DFT results

BaS2 (C2/c, monoclinic) was studied in GGA-PBEsol, where its formation energy equals -1.50 eV atom⁻¹.

cubic KCoF3 was studied in HSE06 hybrid DFT, where its formation energy equals -2.71 eV atom⁻¹.

Tl2HBr3 (C2/c, monoclinic) was studied in r²SCAN+rVV10, where its formation energy equals -0.70 eV atom⁻¹.

Ca2BN2F (Pnma, orthorhombic) was studied in WC (remark: doubtful: it includes the strain energy of another functional's geometry), where its formation energy equals -2.11 eV atom⁻¹.

TlCaF3 (Pm-3m, cubic) was studied in GGA-PBEsol (remark: doubtful: two programs disagree under PBEsol), where its formation energy equals -3.01 eV atom⁻¹.

Na2MnTe3 (C2/m, monoclinic) was studied in r²SCAN+rVV10, where its formation energy equals -0.72 eV atom⁻¹.

CuAlTeS (Cc, monoclinic) was studied in r2SCAN meta-GGA, where its formation energy equals -0.65 eV atom⁻¹.

V4AlMo3 (Fmmm, orthorhombic) was studied in SevenNet-0 (machine-learned potential), where its formation energy equals -0.04 eV atom⁻¹.

Mg2Hg2OF6 (Fd-3m, cubic) was studied in r2SCAN meta-GGA, where its formation energy equals -2.65 eV atom⁻¹.

Within DFT-LDA, ScInSe2 (R3m, rhombohedral) (remark: doubtful: it includes the strain energy of another functional's geometry) is found to have a formation energy of -1.19 eV atom⁻¹.

Within MACE-MPA-0 (machine-learned potential), CdSnBi2 (Fm-3m, cubic) is found to have a formation energy of 0.09 eV atom⁻¹.

CoPd6Cu5 (Immm) was studied in r2SCAN meta-GGA, where its formation energy equals -0.11 eV atom⁻¹.

Within r²SCAN+rVV10, CaAgSF (Pccm, orthorhombic) is found to have a formation energy of -2.27 eV atom⁻¹.

Within r²SCAN+rVV10, scheelite-type AgTcO4 is found to have a formation energy of -1.25 eV atom⁻¹.

HSeF (P1, triclinic) was studied in r²SCAN+rVV10, where its formation energy equals -1.03 eV atom⁻¹.

PbCu2O2 (C2/c) was studied in r²SCAN+U+rVV10, where its formation energy equals -0.86 eV atom⁻¹.

HfTiV2Pd12 (I4/mmm, tetragonal) was studied in r2SCAN meta-GGA (remark: doubtful: it includes the strain energy of another functional's geometry), where its formation energy equals -0.52 eV atom⁻¹.

Cr2Co3 (I4/mmm, tetragonal) was studied in r2SCAN meta-GGA (remark: doubtful), where its formation energy equals 0.27 eV atom⁻¹.

Within r2SCAN meta-GGA, Ba5Si8O21 (C2/c, monoclinic) is found to have a formation energy of -3.19 eV atom⁻¹.

Within r2SCAN meta-GGA, RbCaFe4As4 (P4/mmm, tetragonal) is found to have a formation energy of -0.47 eV atom⁻¹.

Within r²SCAN-L, CaZn3S4 (Amm2, orthorhombic) is found to have a formation energy of -1.14 eV atom⁻¹.

Within LAK, TiSiC2 (R3m, rhombohedral) (remark: doubtful: it includes the strain energy of another functional's geometry) is found to have a formation energy of -0.17 eV atom⁻¹.

Within r2SCAN meta-GGA, Mg2MnCo5B2 (Pbam, orthorhombic) is found to have a formation energy of -0.09 eV atom⁻¹.

A statistically disordered mixed crystal of Sn0.875Rh0.125S (Pnma, orthorhombic) was studied in r²SCAN+rVV10 (remark: The cell didn't keep the structure that is given, since its atoms moved up to 1.4 Å from their sites, so its values are those of a distorted form), where its formation energy equals -0.45 eV atom⁻¹.

Within r2SCAN meta-GGA, Sc5Zr (P-62m, hexagonal) is found to have a formation energy of 0.02 eV atom⁻¹.

CaTiS3 (P1) was studied in r2SCAN meta-GGA, where its formation energy equals -1.77 eV atom⁻¹.

Within r2SCAN meta-GGA, ThB2O5 (C2/c, monoclinic) is found to have a formation energy of -3.18 eV atom⁻¹.

Within r2SCAN meta-GGA, Zr6NiSb2 (P-62m, hexagonal) is found to have a formation energy of -0.65 eV atom⁻¹.

LaPtZn2Al (Imm2, orthorhombic) was studied in r2SCAN meta-GGA, where its formation energy equals -0.73 eV atom⁻¹.

B2 RhAl was studied in MACE-MPA-0 (a learned potential that was trained on PBE), at its own relaxed structure and not DFT's, where its formation energy equals -1.10 eV atom⁻¹. In the lab, it shows a formation enthalpy of -212.7 kJ/mol (powder, direct synthesis calorimetry).

Within r2SCAN meta-GGA, Ca9Sn5 (R-3) is found to have a formation energy of -0.75 eV atom⁻¹.

Within MS-PBEl, Ti3ZrIn2C2 (P-3m1, trigonal) (remark: doubtful: it includes the strain energy of another functional's geometry) is found to have a formation energy of -0.73 eV atom⁻¹.